Table 7. Ionization potential of some elements
Element	IE (eV)
iron	7.90
thorium	6.31
cesium	3.89
terbium	5.86
tungsten	7.86
oxygen	13.62
magnesium	7.65
rhenium	7.83
radon	10.75
sodium	5.14